Simulation summary

We ran PBE on tetragonal Pt2BeZn (P4/mmm) and found that its formation energy per atom is -0.66 eV/atom. We ran HSE (25% exact exchange in Si, 33% in Ge) defect energies with mass action on Si, doped with 10^19.95 cm⁻³ B, grown at 1200 °C and found that its log10 of the hole concentration in cm⁻³ is 19.95 and its supersaturation Δμ is 0.146 eV. We ran r2SCAN on tetragonal MgIn2S4 (I-4) and found that its formation energy per atom is -1.01 eV/atom. We ran DD-r²SCANH with spin-orbit coupling on tetragonal KHgI (P4/nmm) and found that its difference between the lowest direct and fundamental band gaps (E_dir − Eg) in DD-r2SCANH is 0.05 eV. When tetragonal TiRu2Ta (P4/mmm) is calculated with r2SCAN, the K0 is 250 GPa. We ran r²SCAN+D4 on rhombohedral BiCl3 (R-3) and found that its V/N is 31.7 Å^3/atom. In experiments on BiCl3 (Pna21), the volume is 27.58 Å³/atom (diffraction). We ran PBEsol on tetragonal SrTcRhSi2 (I-4m2) and found that its V/N is 17.9 Å^3/atom. We ran r2SCAN on tetragonal URu2Pt (P4/mmm) and found that its −ΔE_rxn with H2O(s) is 1.85 eV per molecule. We ran r²SCANh on BiTh2ON (P3m1) and found that its V/N is 22.0 Å^3/atom. We ran PBEsol on GaAs (+2.4% uniaxial deformation along [110]) and found that its K0 is 66 GPa. In experiments on unstrained GaAs (F-43m), the bulk modulus is 75.5 GPa. When BaSrZr2O6 (Fm-3m) is calculated with PBEsol, the E − E(Amm2 ordering) is 3.164 meV atom⁻¹. We ran PBE on TiTaSiGe (Pmm2) and found that its V/N is 16.1 Å^3/atom. When Ag2ZnI4 (I-4) is calculated with PBE, the calculated density is 4.99 g/cc, the energy above the lowest-energy combination of other phases is 3 meV atom⁻¹ and the atomization energy per atom is 2.05 eV/atom. We ran r2SCAN on trigonal HfTaMoRe3 (P-3m1) and found that its V/N is 16.9 Å^3/atom. We ran r²SCAN+rVV10 on hexagonal SrGaSn (P6_3/mmc) (wavelength: 633, thickness: 10) and found that its smallest principal plasma frequency ħω_p is 1.61 eV, its R at 633 nm is 54 %, its plasmonic quality factor −ε1/ε2 at 633 nm is 0.00, its L* value is 79, its color coordinate a* is -1 and its CIELAB yellow-blue coordinate b* is 0.00. When monoclinic Cs2CaSnBr6 (P2_1/c) is calculated with HSEsol, the formation energy per atom is -1.72 eV/atom. We ran r²SCAN+rVV10 on MnSe (P-3m1) and found that its calculated density is 4.59 g/cc, its energy above the lowest-energy combination of other phases is 66 meV atom⁻¹ and its atomization energy per atom is 3.95 eV/atom. In experiments on MnSe (Fm-3m), the cohesive energy is 680 kJ/mol (heats of formation). In experiments on MnSe (cubic, Fm-3m), the density is 5.45 g/cm³ (298 K). We ran r²SCAN+U on cubic Ba2NiWO6 (Fm-3m) and found that its largest atomic magnetic moment is 1.73 μ_B, its volume magnetization μ0M is 0.00 T and its FM stabilisation energy against the most favourable competing order is -8 meV per magnetic atom. As measured, it has an ordered moment of 2.3 μB (perovskite, for Ni, neutron diffraction). When SrHfO3 (Pm-3m) (on the lattice of SrTiO3) is calculated with r²SCAN+SOC, the calculated E_gap is 4.34 eV. In the lab, unstrained SrHfO3 (cubic perovskite, Pm-3m) shows a band gap of 6.1 eV. When AlB2-type HfB2 (P6/mmm) is calculated with PBEsol, the ab-plane electron-phonon resistivity at 300 K is 4.407 μΩ·cm, the c-axis electron-phonon resistivity at 300 K is 5.535 μΩ·cm and the electronic mean free path at T = 300 K is 49.09 nm. When HfB2 (P6/mmm) is measured, the resistivity is 10 μΩ cm and the resistivity is 9 μΩ cm (hexagonal). We ran PBE on Na2CoS2 (Ibam) and found that its calculated E_gap is 0.43 eV. We ran PET-OMat-S (machine-learned potential) on CuAu-ordered GaAlN2 ((001) biaxial strain, ε∥ = +2.4%, ε⊥ = 0) and found that its energy relative to the unstrained structure is 15.55 meV atom⁻¹ and its average in-plane normal stress (+ tensile, − compressive) is 8.825 GPa. When ZrBeSi (P63/mmc) is calculated with r2SCAN, the calculated density is 4.89 g/cc, the energy above the lowest-energy combination of other phases is -106 meV atom⁻¹, the atomization energy per atom is 5.50 eV/atom and the DOS at EF is 0.14 per eV per atom. Measurements on it find a density of 4.95 g/cm³ (filled NiAs type, X-ray diffraction). We ran r2SCAN on orthorhombic Ba2CaGa (Cmmm) and found that its largest atomic magnetic moment is 0.08 μ_B, its volume magnetization μ0M is 0.06 T, its Fermi-level spin polarization magnitude is 7 % and its FM stabilisation energy against the most favourable competing order is 17.1 meV per magnetic atom. When V3Sb (Pm-3n) (on the lattice of Nb3Sb) is calculated with PBEsol (remark: doubtful), the electronic density of states near the Fermi level (within about 0.2 eV) is 0.828 states/eV per atom. We ran r²SCAN+rVV10 on trigonal Rb2CuRhCl6 (P-3m1) and found that its static relative permittivity is 7.9. When β-Sn (I4_1/amd) (under biaxial strain of +2.4% in the (001) plane) is calculated with WC, the lowest zone-centre optic mode frequency (negative when imaginary) is 30.47 cm⁻¹. We ran PBE+U on orthorhombic Cr3MoO8 (Immm) and found that its calculated density is 5.03 g/cc and its DOS at EF is 0.17 per eV per atom. When orthorhombic Cs2Te2O5 (Amm2) is calculated with HSE06, the formation energy per atom is -1.28 eV/atom. When La2YbRh2 (Cmmm) is calculated with PBE, the calculated density is 8.07 g/cc, the energy above the lowest-energy combination of other phases is 41 meV atom⁻¹, the atomization energy per atom is 4.90 eV/atom and the DOS at EF is 0.90 per eV per atom. We ran r2SCAN on cubic Li7Cu4Si4 (P-43m) and found that its calculated density is 3.62 g/cc, its energy above the lowest-energy combination of other phases is 38 meV atom⁻¹, its atomization energy per atom is 3.25 eV/atom and its DOS at EF is 0.29 per eV per atom. When Si: the Si(001) surface with 2 N, 1 O and 1 H added, and 1 Si removed, structure 59870a is calculated with PBEsol, the net change in energy since the start is 0.26 eV.